Calculated properties

MgHf₂Nb in P4/mmm by r2SCAN → reflectance (450 nm) 47 %, reflectance (550 nm) 50 %, reflectance (633 nm) 50 %, reflectance (650 nm) 50 %
monoclinic vanadium(IV) oxide in P2₁/c by r2SCAN+U shifted to the HSE06 gap → refractive index at long wavelengths 2.71, electronic permittivity 7.32, refractive index at 589 nm 3.12, birefringence at long wavelengths 0.149, birefringence at 589 nm 0.322, onset of direct absorption at 1 per μm 2.17 eV; vs experiment: refractive index = 2.76 (at 3400 nm), electronic permittivity = 12 (295 K, infrared micro-transmission)
LuCo₃CuC in P6/mmm by r2SCAN → volume 11.7 Å³ per atom
TaMoO₄ in Cmmm by r2SCAN+U → distance to the next valence band of its spin 0.17 eV
RuRh in P6̄m2 by PET-OMAD-S (machine-learned potential) → bulk modulus 310 GPa
CrTiSbO₆ in P4₂nm by r2SCAN+U → bulk modulus 224 GPa
C2/c CaAl4O7(100) on Ibam SiSe2(110) by r2SCAN+rVV10 with HSE06 band edges → valence offset (film less substrate) -0.40 eV, conduction offset (film less substrate) 2.82 eV
Zn₇Se₅Te₂ in R3m by Stillinger-Weber (force field) → lowest optical phonon at the zone centre (negative if imaginary) 27.98 cm⁻¹
BaMgCrF₇ in P2₁/c by r2SCAN+U → quadrupole coupling size (Mg) 6.24 MHz, highest NQR line (Mg) 1.86 MHz, field gradient Vzz (Cr) -1.39 ×10²¹ V/m², field gradient's asymmetry (Cr) 0.19, quadrupole coupling size (Cr) 5.03 MHz, highest NQR line (Cr) 2.53 MHz
LaMgPdGa₂ in Imm2 by r2SCAN → elastic constant (C44) 39.1 GPa, elastic constant (C55) 31.3 GPa, elastic constant (C66) 29.5 GPa
Sr₂BiI in R3̄m, P2/m ordering, 50% unlike pairs by PBEsol → energy relative to the R-3m order 0.000 meV/atom
germanium dioxide (101̄0) [P3₁21]/iron diphosphide (001) [Pnnm] interface by r2SCAN+rVV10 → work of separation 2.83 J/m², shortest distance across 1.61 Å